Calculated properties

| Compound | Space group | System | Theory | Result | experiment |
|---|---|---|---|---|---|
| VPd5P | P4/mmm | - | DFT (r2SCAN) | ΔE_hull 0.0 meV/atom; energy of cohesion 4.52 eV/atom; DOS at E_F 0.44 per eV per atom; bare electronic specific heat coefficient γ 7.28 mJ/(mol K²); volumetric mass density 9.81 g/cm3 | - |
| ZrRu3B | Pm-3m | - | PBEsol+DMFT | γ 6.010 mJ/(mol K²) | - |
| MgZrSe₃ | P2₁/m, monoclinic | - | r²SCAN+rVV10 | heat capacity C_v at 50 K 39.0 J/(mol K); heat capacity C_v at 100 K 82.0 J/(mol K); heat capacity C_v at 200 K 110.5 J/(mol K); heat capacity C_v at 298 K 118.0 J/(mol K); heat capacity C_v at 600 K 123.0 J/(mol K); heat capacity C_v at 1000 K 124.0 J/(mol K) | - |
| TiTaWAl | P4mm, tetragonal | - | PBEsol+DMFT | γ 6.276 mJ/(mol K²) | - |
| RuO₂ (ruthenium dioxide) | P4₂/mnm, tetragonal | double counting: following, bands: pbesol, kelvin: 600 | PBEsol+DMFT at 600 K, paramagnetic | energy gap from paramagnetic DMFT 0.0 eV; mass enhancement m*/m from DFT+DMFT 1.70; Sommerfeld parameter γ per f.u. in dynamical mean-field theory (DMFT) 14.7 mJ/(mol K²); DMFT long-time local moment along one axis in the paramagnetic state, maximum over sites 0.70 Bohr magnetons; largest equal-time local moment along one axis in DMFT 1.68 Bohr magnetons | RuO2 (P42/mnm): Sommerfeld coefficient 5.13 mJ/(mol K²) (from 1.1 to 10 K, from the heat capacity, on a single crystal); RuO2 (rutile, P42/mnm): band gap 0 eV (metallic, no gap) |
| Rh₂ZnGa₂ | P4/mbm, tetragonal | - | DFT (r2SCAN) | ΔE_hull 74 meV/atom; energy of cohesion 4.16 eV/atom; DOS at E_F 0.35 per eV per atom; bare electronic specific heat coefficient γ 4.15 mJ/(mol K²); volumetric mass density 9.37 g/cm3 | - |
| LuRu₃B | Pm-3m, cubic | lattice fixed to that of HfRu₃B | PBEsol+DMFT | γ 19.530 mJ/(mol K²) | - |
| LiErSe₂ | R-3m, rhombohedral | - | DFT (r2SCAN) | heat capacity C_v at 50 K 34.8 J/(mol K); heat capacity C_v at 100 K 70.8 J/(mol K); heat capacity C_v at 200 K 90.8 J/(mol K); heat capacity C_v at 298 K 95.6 J/(mol K); heat capacity C_v at 600 K 98.8 J/(mol K); heat capacity C_v at 1000 K 99.2 J/(mol K) | - |